Q: What does r2SCAN+U+rVV10 give for inverse spinel nickel(II) aluminate (Imma)?
A: The G is 119 GPa and the tensile modulus is 305 GPa.

Q: What does DFT-r2SCAN give for tetragonal Nd2AlO3N (I4mm)?
A: The max. thickness-shear k² is 2.7 %, the largest effective transverse piezoelectric coefficient of a clamped film is 1.04 C/m2 and the largest energy harvesting figure of merit e31,f²/ε is 4.4 GPa.

Task: estimate the r2SCAN+U result for monoclinic Li4NiNbO6 (C2).
Answer: energy above the hull (EAH) 39 meV/atom and density ρ 4.28 g/cc

Q: What does DFT-r2SCAN give for hexagonal Tc2IrN (P-6m2)?
A: The magnetization M is 0.00 μB per atom.

Task: estimate the the study of a defect (r2SCAN+rVV10, along one configuration coordinate) result for a Sb-on-Te substitution (Sb(Te)) in monoclinic Li2InAlTeSe3 (Pc).
Answer: width of the acceptor-related luminescence band at room temperature 0.35 eV and Huang–Rhys parameter S of the defect center 9.9

Q: What does DFT-HSE06 give for NaRhUS3 (Cmcm)?
A: The calculated Eg is 0.00 eV.

Q: What does r2SCAN with spin–orbit coupling give for electrons in Bi2Ge3Te6 (R-3m) (remark: The undoped crystal's own electrons and holes change the coefficient by 10 μV/K or more up to 10¹⁹ per cm³ at 300 K, up to 10¹⁹ at 600 K and up to 10²⁰ at 900 K, and the second set's often at heavier doping and lower temperature too. Those values, of which some even have their sign reversed, hang on the gap, and on giving electrons and holes the same relaxation time. r2SCAN usually makes a gap too narrow. HSE06 gives these bands a gap of 0.19 eV)?
A: The S (300 K, doping 1e+19 cm⁻³) is -161 μV/K and the S (300 K, doping 1e+20 cm⁻³) is -44 μV/K.

Q: What does r2SCAN with spin–orbit coupling give for electrons in alpha-Sn (Fd-3m) (remark: The undoped crystal's own electrons and holes change the coefficient by 10 μV/K or more up to 10¹⁹ per cm³ at 300 K, up to 10²⁰ at 600 K and up to 10²⁰ at 900 K, and the second set's often at heavier doping and lower temperature too. Those values hang on the overlap, and on giving electrons and holes the same relaxation time. r2SCAN can close a real gap. HSE06 gives these bands no gap)?
A: The S (600 K, doping 1e+18 cm⁻³) is -88 μV/K, the S (600 K, doping 1e+19 cm⁻³) is -94 μV/K, the S (600 K, doping 1e+20 cm⁻³) is -104 μV/K and the S (600 K, doping 1e+21 cm⁻³) is -40 μV/K.

Task: estimate the DFT-r2SCAN result for the (111) face of cubic LiNbFeSi (F-43m) (no spin) (remark: may be polar).
Answer: surface formation energy 1.97 J/m²

Q: What does r2SCAN+rVV10 give for trigonal zinc indium selenide (ZnIn2Se4) (P3m1)?
A: The V/N is 26.1 Å³ per atom.
In experiments on ZnIn2Se4 (I-4), the volume is 26.60 Å³/atom (diffraction).

Task: estimate the DFT-HSE06 result for Au2CdGeS3Te (Cm).
Answer: calculated Eg 0.63 eV

Task: estimate the DFT-r2SCAN result for rhombohedral AuScS2 (R3m).
Answer: directionally averaged high-frequency permittivity 9.89

Task: estimate the DFT-r2SCAN result for tetragonal UPSe (P4/nmm).
Answer: product of resistivity and electron mean free path along the least favourable axis 332 ×10⁻¹⁶ Ω m² and charge-current spin polarization Pj -79 %

Q: What does PBEsol+SOC give for B2 MnPd (remark: not the ground state)?
A: The magnetization M is 2.20 μB per atom.

Task: estimate the DFT-PBEsol result for a neutral Hg vacancy defect (Vac(Hg)) (site 2 of 2) in trigonal Hg2Zn4S5Se (P3m1) (36-atom cell, from the pure elements).
Answer: energy of formation 2.20 eV

Q: What does DFT-r2SCAN give for VCrPt2 (Cmmm)?
A: The magnetization M is 0.00 μB per atom.